Computed values

Within PBEsol+DMFT, Pb2TiBiSe6 [R-3] (-2% isotropic strain within the (0001) plane) is found to have a linear specific heat coefficient γ of 9.34 mJ/(mol K²). Within PBEsol+DMFT, the (0001) surface of Pd3AuSb8 [R-3] (11.3 Å thick film) is found to have a linear specific heat coefficient γ of 14.23 mJ/(mol K²). Within PBEsol+DMFT, La3CoSn [Pm-3m] is found to have a linear specific heat coefficient γ of 9.635 mJ/(mol K²). Within PBEsol+DMFT, HfTaCr4 [F-43m] is found to have a linear specific heat coefficient γ of 10.068 mJ/(mol K²). Within PBEsol+DMFT, Co2Pt2Ni3 [R-3m] is found to have a linear specific heat coefficient γ of 156.10 mJ/(mol K²). Within PBEsol+DMFT, Fe6BSi2 [P-62m] (+1.5% isotropic strain within the (0001) plane) is found to have a linear specific heat coefficient γ of 199.80 mJ/(mol K²). YScPtPd [F-43m] was studied in PBEsol+DMFT, where its linear specific heat coefficient γ equals 5.760 mJ/(mol K²). Cu2Ni2InSb [Imm2] ((1,1) superlattice) was studied in PBEsol+DMFT, where its linear specific heat coefficient γ equals 11.178 mJ/(mol K²). Within PBEsol+DMFT, Mg2Ti4CN [P-3m1] is found to have a linear specific heat coefficient γ of 16.576 mJ/(mol K²). Within PBEsol+DMFT, Re4Fe2PtPd3 [P4mm] (using the Re4Fe2PtNi3 cell parameters) is found to have a linear specific heat coefficient γ of 50.62 mJ/(mol K²). Within PBEsol+DMFT, RuCo5 [Cmmm] is found to have a linear specific heat coefficient γ of 69.24 mJ/(mol K²). Within PBEsol+DMFT, CrCo4 [I4/m] is found to have a linear specific heat coefficient γ of 57.80 mJ/(mol K²). Within PBEsol+DMFT, PtNi2Si4 [R-3m] is found to have a linear specific heat coefficient γ of 4.508 mJ/(mol K²). Y2RuZnC [P4/mmm] (-1% isotropic strain within the (100) plane) was studied in PBEsol+DMFT, where its linear specific heat coefficient γ equals 3.180 mJ/(mol K²). Nb2WSi6 [C222] (using the V2WSi6 cell parameters) was studied in PBEsol+DMFT, where its linear specific heat coefficient γ equals 7.398 mJ/(mol K²). Within PBEsol+DMFT, hcp Ru [P63/mmc] (-2% uniaxial strain along [1-100]) is found to have a linear specific heat coefficient γ of 2.151 mJ/(mol K²). Measurements on unstrained Ru (A3, P63/mmc) find a Sommerfeld coefficient of 2.8 mJ/(mol K²). Within PBEsol+DMFT, MoB2 [Pmmn] is found to have a linear specific heat coefficient γ of 1.428 mJ/(mol K²). In experiments on MoB2 (phase not stated), the Sommerfeld coefficient is 3.39 mJ/(mol K²). Within PBEsol+DMFT, WC-type MoP (biaxially strained by +2% in the (11-20) plane, cell otherwise fixed) is found to have a linear specific heat coefficient γ of 2.126 mJ/(mol K²). Measurements on MoP (P-6m2) find a Sommerfeld coefficient of 2.38 mJ/(mol K²) (from the heat capacity, on a single crystal). NbHf3C4 [Pmmm] was studied in PBEsol+DMFT, where its linear specific heat coefficient γ equals 3.968 mJ/(mol K²). Ti2NiZn5 [I4/mmm] was studied in PBEsol+DMFT, where its linear specific heat coefficient γ equals 17.856 mJ/(mol K²). Within PBEsol+DMFT, Nb2Fe3Co [P6_3/mmc] (external pressure of 8 GPa) is found to have a linear specific heat coefficient γ of 27.852 mJ/(mol K²). Within PBEsol+DMFT, the (11-20) surface of Co4Pt2Cu [R-3m] (5.2 Å thick film) is found to have a linear specific heat coefficient γ of 197.40 mJ/(mol K²). Cr2C [I4/mcm] was studied in PBEsol+DMFT, where its linear specific heat coefficient γ equals 7.689 mJ/(mol K²). FePdS2 [P-6m2] (external pressure of 8 GPa) was studied in PBEsol+DMFT, where its linear specific heat coefficient γ equals 10.316 mJ/(mol K²).